Simulation summary

When VMnRu2 (P4/mmm) is calculated with r2SCAN meta-GGA, the volume is 13.4 Å³ per atom. When KTlSbF5 (Cmcm, No. 63) is calculated with r2SCAN meta-GGA, the volume is 18.1 Å³ per atom. We ran r2SCAN meta-GGA on TaAu5 (C2/m, No. 12) and found that its volume is 17.6 Å³ per atom. We ran r2SCAN meta-GGA on LaMoN3 (Pmc2_1, No. 26) ([010] axis strained uniaxially by -0.8%) and found that its volume is 13.3 Å³ per atom. When CaFe2O4 (P2_1, No. 4) is calculated with HSE06 hybrid DFT, the volume is 14.2 Å³ per atom. When RbAuI3 (C2/m) is calculated with DFT (PBE), the volume is 44.6 Å³ per atom. Measurements on it find a volume of 40.85 Å³/atom (295 K, diffraction). We ran r2SCAN meta-GGA on Be4O3(SeO4) (P1, No. 1) and found that its volume is 10.4 Å³ per atom. When Sr2Ag2ZrS5 (C2/m, No. 12) is calculated with r2SCAN meta-GGA, the volume is 22.6 Å³ per atom. We ran r2SCAN meta-GGA on Ag3As (Pmmn) and found that its volume is 17.8 Å³ per atom. When CaCr2O4 (Pnma, No. 62) is calculated with r2SCAN+U, the volume is 10.2 Å³ per atom. Experimentally, it has a volume of 10.23 Å³/atom (diffraction). We ran HSE06 hybrid DFT on Rb2TeCl4Br2 (I4/mmm, No. 139) ([110] axis strained uniaxially by +1.6%) and found that its volume is 33.7 Å³ per atom. We ran GAM on Ba2FeTaO6 (P4/mmm, No. 123) (remark: not the ground state) and found that its volume is 14.1 Å³ per atom. We ran r2SCAN meta-GGA on Zn2In2O5 (P6_3/mmc, No. 194) and found that its volume is 12.9 Å³ per atom. We ran PBE0 on Cs3BaPb2Po(CO3)2F3 (P3m1, No. 156) and found that its volume is 22.5 Å³ per atom. We ran r2SCAN meta-GGA on Sc3Cu2Zn7 (R-3m, No. 166) and found that its volume is 15.6 Å³ per atom. We ran MACE-MPA-0 (machine-learned potential) on InGaB2N3Sb (Cm, No. 8) and found that its volume is 16.9 Å³ per atom. When Cs3AuS (Pnma, No. 62) is calculated with r2SCAN+rVV10, the volume is 42.1 Å³ per atom. When Co2Ge (Pnma) (no spin) is calculated with r2SCAN meta-GGA, the volume is 11.1 Å³ per atom. When Ti6C5 (C2/m, No. 12) is calculated with r2SCAN meta-GGA, the volume is 11.1 Å³ per atom. We ran r2SCAN meta-GGA on SrAgZn (Imm2) and found that its volume is 24.6 Å³ per atom. We ran DFT-LDA on SnSi6C (P3m1, No. 156) (at a pressure of 10 GPa) and found that its volume is 17.0 Å³ per atom. When MgAl3SnN5 (C222_1, No. 20) is calculated with r2SCAN meta-GGA, the volume is 11.7 Å³ per atom. We ran r2SCAN+U on cubic RbNiF3 (Pm-3m, No. 221) and found that its volume is 13.6 Å³ per atom. Measurements on RbNiF3 (P63/mmc) find a volume of 14.10 Å³/atom (diffraction). We ran r2SCAN meta-GGA on Hf2V3Co (R-3m, No. 166) ([11-20] axis strained uniaxially by -2%) and found that its volume is 15.3 Å³ per atom.